Calculated properties

the GaAl3As4 (11-20) surface [R3m, rhombohedral] (slab thickness = 6.0 Å) was studied in LDA, where its surface electron affinity equals 5.2 eV.

hcp Y [P6_3/mmc, hexagonal] (at 1 GPa) was studied in SCAN, where its volume equals 32 Å³ per atom. In experiments on Y (P63/mmc) at ambient pressure, the volume is 33.01 Å³/atom (diffraction).

Within HSE06, δ-AlO(OH) [Pmn2_1, orthorhombic] is found to have a volume of 7 Å³ per atom. Experimentally, it has a volume of 7.05 Å³/atom (diffraction).

CsSnI3 [Pmmm, orthorhombic] was studied in r²SCAN, where its density equals 4.46 g/cm³, its energy above competing phases equals 57 meV/atom and its cohesive energy equals 2.55 eV/atom.

Within r2SCAN+rVV10, WO3 [P2_1/c, monoclinic] is found to have a density of 7.56 g/cm³ and a cohesive energy of 6.57 eV/atom. Measurements on WO3 (triclinic, P-1) find a density of 7.16 g/cm³ and a cohesive energy of 6.3084 eV per atom (0 K).

Within optB88-vdW, NaZnGe [P4/nmm, tetragonal] is found to have a formation energy of -0.2 eV per atom.

Within the Bethe-Salpeter equation (on r2SCAN's bands, from HSE06's gap), SrAl2S4 [I422, tetragonal] (gap: HSE06) is found to have a photon energy of the first bright exciton (counted from HSE06's gap) of 4.80 eV.

Within r²SCAN, RbTlTeO3 [Pmn2_1, orthorhombic] is found to have a formation energy of -1.2 eV per atom.

Within GGA-PBE, D022-TiGa3 [I4/mmm, tetragonal] (ε_[110] = -3%, uniaxial) is found to have a density of states within about 0.2 eV of the Fermi level of 0.343 states/eV per atom, a mean Fermi velocity of 5.809 10⁵ m/s, an energy relative to the unstrained cell of 12.13 meV/atom and a uniaxial stress, positive in tension of -8.147 GPa.

Pb2SeF2 [P-3m1, trigonal] was studied in r2SCAN+rVV10, where its formation energy equals -1.8 eV per atom.

Rb2PtI4 [P4/mmm, tetragonal] was studied in r2SCAN+rVV10, where its density equals 4.72 g/cm³, its energy above competing phases equals 46 meV/atom and its cohesive energy equals 2.97 eV/atom.

Within HSE06+D3, Cs2MnGeCl6 [Amm2, orthorhombic] is found to have a formation energy of -1.8 eV per atom.

ScGaN2 [P3m1, trigonal] was studied in GGA-PBEsol, where its lattice constant a equals 3.359 Å, its lattice constant c equals 5.235 Å, its density equals 4.633 g/cm³, its mean distance to the nearest neighbour equals 1.984 Å, its shortest distance from Ga to its first shell of neighbours equals 1.943 Å and its longest distance from Ga to its first shell of neighbours equals 2.013 Å.

Bi2Sn2Te5 [P-3m1] was studied in optB86b-vdW, where its density equals 7.05 g/cm³, its energy above competing phases equals 37 meV/atom and its states at Fermi level equals 0.06 per eV per atom.

B2 CoAl (ε_[001] = -2%, uniaxial) was studied in LDA, where its density of states within about 0.2 eV of the Fermi level equals 0.426 states/eV per atom.

Within GGA-PBEsol, CaAlSiH [P3m1, trigonal] (-2% (0001) biaxial strain) is found to have a lattice constant a of 4.039 Å, a lattice constant c of 4.637 Å, a density of 2.438 g/cm³, a mean distance to the nearest neighbour of 2.065 Å, a shortest distance from Al to its first shell of neighbours of 1.756 Å and a longest distance from Al to its first shell of neighbours of 1.756 Å. Measurements on unstrained CaAlSiH (P3m1) find a = 4.133, c = 4.761 Å (powder).

Within GGA-PBEsol, Al2YLuO6 [P3m1, trigonal] is found to have a hole mass (harmonic mean over directions) of 1.245 m_e.

Within GW (G0W0 from PBE), zinc-blende AlAs [F-43m, cubic] (ε_[001] = +0.8%, uniaxial) is found to have a calculated band gap of 2.0 eV. Measurements on unstrained AlAs (F-43m) find a band gap of 2.2 eV (298 K).

Within GGA-PBEsol, Ge substituting for Sb in NbFeSb [F-43m] (1 in 8) is found to have a calculated widest gap near the Fermi level of 0.496 eV and a calculated gap between filled and empty levels of 0.000 eV. Experiment gives undoped NbFeSb (F-43m) a band gap of 0.51 eV (at an unstated temperature, from high-temperature transport measurements).

TiAl [Pnma, orthorhombic] was studied in SevenNet-0 (machine-learned potential), where its volume equals 16 Å³ per atom.

monoclinic-phase ZrO2 after incorporation of 1 carbon and 1 yttrium atoms and removal of 1 Zr (defect charge −1, structure no. 008243) was studied in our DFT code (PBEsol), where its energy from the start equals 0.00 eV.

Within r²SCAN, Hf substituting for Nb in TiNbRu4Al2 [R-3m] (1 in 4) (remark: doubtful) is found to have a density of states within about 0.4 eV of the Fermi level of 0.534 states/eV per atom.

SrAu2 [Imma, orthorhombic] was studied in GGA-PBE, where its density equals 10.47 g/cm³, its energy above competing phases equals -97 meV/atom, its cohesive energy equals 3.31 eV/atom and its states at Fermi level equals 0.30 per eV per atom.

Mo2CH [R-3m, rhombohedral] was studied in r²SCAN, where its magnetic moment equals 0.0 μB per atom.

Within r²SCAN, Au4Al [P4/mcc, tetragonal] (without spin polarization) is found to have a formation energy of -0.1 eV per atom.

GaN grown in a hydrogen ambient (10^−2 bar, 1100 °C, anion share 1) with Mg at a doping level of 10^15 cm⁻³ was studied in VASP (PBEsol) (remark: hydrogen from H2 or its compound with the anion, whichever gives it the lower chemical potential), where its acceptor level equals 0.218 eV.

RbNa2O(OH) [I4mm, tetragonal] was studied in r²SCAN, where its density equals 3.22 g/cm³ and its energy above competing phases equals 26 meV/atom.

AlSnSbO6 [P312] was studied in HSE06, where its calculated band gap equals 3.5 eV.

HfTeCl2 [Immm, orthorhombic] was studied in GGA-PBE, where its formation energy equals -1.2 eV per atom.

Within GGA-PBEsol, a (001)-oriented film of WMo (around 13 Å thick, {110} surface in the parent cubic setting, substitutional Nb on the outermost Mo sites) is found to have a work function of 4.7 eV.

Within r2SCAN, of the electrons alone, at long wavelengths, IrAsSe [P2_13, cubic] is found to have a birefringence of 0.000 and a refractive index of 3.887.

NaPbCl3 [Pnma, orthorhombic] was studied in r2SCAN+rVV10, where its calculated least direct gap equals 4.08 eV.